Calculated properties

Within r2SCAN, tetragonal VCoPt14 (space group P4/mmm, #123) is found to have an average volume per atom of 15 Å^3/atom.
RbLiGa2S4 (space group I-4) was studied in PBEsol, where its average volume per atom equals 23 Å^3/atom.
Within r2SCAN, orthorhombic SrMn3HfN5 (space group Cmc21, #36) is found to have an average volume per atom of 13 Å^3/atom.
Within r2SCAN, fluorite-type PtSn2 (space group Fm-3m) (-2.4% biaxial strain in the (110) plane) is found to have an average volume per atom of 22 Å^3/atom. In the lab, unstrained PtSn2 (Fm-3m) shows a volume of 22.19 Å³/atom (diffraction).
Within r2SCAN+rVV10, tetragonal La5GaSe4 (space group I4/m, #87) is found to have an average volume per atom of 29 Å^3/atom.
Within PBEsol, rhombohedral Pb3MgS2Se2 (space group R3m, #160) is found to have an average volume per atom of 25 Å^3/atom.
orthorhombic Y2NiZnSi2 (space group Pmm2, #25) was studied in r2SCAN, where its average volume per atom equals 19 Å^3/atom.
triclinic CsMn2P6O18 (space group P-1, #2) was studied in r2SCAN+U, where its average volume per atom equals 15 Å^3/atom.
Within r2SCAN, triclinic Zn5Te2SSe2 (space group P1, #1) (P1 ordering, 61% unlike pairs) is found to have an average volume per atom of 24 Å^3/atom.
Within r2SCAN, orthorhombic Nb4GaC2 (space group Cmcm, #63) is found to have an average volume per atom of 14 Å^3/atom.
Li2MgZrO4 (space group I-4m2) was studied in r2SCAN, where its average volume per atom equals 10 Å^3/atom.
cubic K2TiAt6 (space group Fm-3m, #225) was studied in r2SCAN+rVV10, where its average volume per atom equals 42 Å^3/atom.